Crystal  Symmetry  Case  experiment  Theory  Remark  Result
Pr4As3  I-43d  -  -  anisotropic Eliashberg theory in r2SCAN  -  r2SCAN superconducting critical temperature from the anisotropic Eliashberg equations 6.3 K
YMg4Pd  Pmma  -  -  r2SCAN  -  interstitial electron count per f.u. 0.23
GeAs  C2/c  -  -  r2SCANh  -  volume 26.4 Å^3/atom
amorphous (Ta2O5)0.6(HfO2)0.112(TeO2)0.288  -  -  -  r2SCAN with HSE06's shift  a learned potential made the glass  theoretical Tauc-plot optical bandgap 4.427 eV; n(633 nm) 2.125
wolframite-type MgWO4  P2/c  -  a = 4.689, b = 5.675, c = 4.928 Å (wolframite, powder x-ray diffraction, on the paper's own axes)  optB86b-vdW  -  lattice constant a 4.700 Å; unit cell dimension b 5.707 Å; c-axis length 4.945 Å; lattice angle β 90.52 °
SrGe2  Pnma  -  -  r2SCAN  -  maximum polar-mode LO frequency ωLO 289 cm-1
RuLaH5  Immm  -  -  r2SCAN  -  shortest Ru–H bond length 1.69 Å; shortest La–H bond length 2.56 Å
largely disordered AgNi deposited on amorphous ZrO2, with 7 interfacial O atoms per nm²  -  -  -  r2SCAN  a learned potential made the glass; this method failed its lab check  effective work function (EWF) 5.788 eV
Sb2Te5  C2/m  holes  -  r2SCAN + spin-orbit coupling  The undoped crystal's own electrons and holes change the coefficient by 10 μV/K or more up to 10¹⁹ per cm³ at 600 K and up to 10¹⁹ at 900 K, and the second set's often at heavier doping and lower temperature too. Those values, of which some even have their sign reversed, hang on the gap, and on giving electrons and holes the same relaxation time. r2SCAN usually makes a gap too narrow. HSE06 gives these bands a gap of 0.49 eV  Seebeck coefficient at room temperature and a carrier concentration of 1e+18 cm⁻³ 422 μV K⁻¹; Seebeck coefficient at room temperature and a carrier concentration of 1e+19 cm⁻³ 233 μV K⁻¹; Seebeck coefficient at room temperature and a carrier concentration of 1e+20 cm⁻³ 86 μV K⁻¹; Seebeck coefficient at room temperature and a carrier concentration of 1e+21 cm⁻³ 23 μV K⁻¹
Rb3KO6  C2/c  -  -  r2SCAN  -  total magnetic moment per atom 0.20 μB per atom
Cs3BP2  C2/c  -  -  HSE06  -  optical dielectric constant 4.25; refraction index 2.06; birefringence δ 0.354; below-bandgap Fresnel reflectance 0.120; electronic polarisability 26.8 Å³ per formula unit
Hf2Ge  I4/mcm  -  -  rMS-RPBEl  doubtful: it includes the strain energy of another functional's geometry  ΔHf -0.71 eV/atom
W3Nb  P4/mmm  -  -  HSE06  doubtful: it includes the strain energy of another functional's geometry  ΔHf -0.07 eV/atom
HfAl2ZnO6  R3  -  -  BLYP  -  volume 10.3 Å^3/atom
YTaP2O12S  Cc  -  -  r2SCAN  -  shortest S–O bond length 1.44 Å; shortest P–O bond length 1.49 Å; shortest Ta–O bond length 1.90 Å; shortest Y–O bond length 2.16 Å
Rh4Ni3SrO12  Im-3  -  -  r2SCAN+U  -  μ0M 0.11 T; spin polarization ratio at the Fermi level 100 %
ZnPt3Pd2  Fddd  -  -  r2SCAN  -  volume 14.8 Å^3/atom
RbZn4(BO3)3  P2/c  electrons  -  HSE06 + spin-orbit coupling  -  maximum PF/τ at room temperature 2.9 ×10¹⁰ W/(m K² s); maximum PF/τ at 600 K 8.2 ×10¹⁰ W/(m K² s); maximum PF/τ at 900 K 14 ×10¹⁰ W/(m K² s)
CuSrSF  P4/nmm  vanadium incorporated on the Cu sublattice  -  r2SCAN with HSE06 band edges  further charges may be stable  unpaired electron count at charge +2 2; unpaired electron count at charge +1 3; unpaired electron count at charge 0 4; unpaired electron count at charge -1 5
La4N2S3  Pnnm  -  -  HSE06  -  optical dielectric constant 5.94; refraction index 2.44; birefringence δ 0.049; below-bandgap Fresnel reflectance 0.175; electronic polarisability 31.9 Å³ per formula unit
In4AuPtBa2  Amm2  -  -  r2SCAN  -  C11 78.7 GPa; C12 46.2 GPa; C13 26.8 GPa; C22 88.6 GPa; C23 37.2 GPa; C33 56.4 GPa
CuRu  P2/m  nonmagnetic calculation  -  r2SCAN  -  ΔHf 0.05 eV/atom
ScSbO3  Pna2_1  -  -  r2SCAN  -  calculated density 5.39 g/cm³; cohesive energy of the solid 5.54 eV/atom
AlSrH5  Pbcm  p-type conduction  -  HSE06 + spin-orbit coupling  -  Seebeck coefficient at room temperature and a carrier concentration of 1e+18 cm⁻³ 435 μV K⁻¹; Seebeck coefficient at room temperature and a carrier concentration of 1e+19 cm⁻³ 243 μV K⁻¹; Seebeck coefficient at room temperature and a carrier concentration of 1e+20 cm⁻³ 96 μV K⁻¹; Seebeck coefficient at room temperature and a carrier concentration of 1e+21 cm⁻³ 98 μV K⁻¹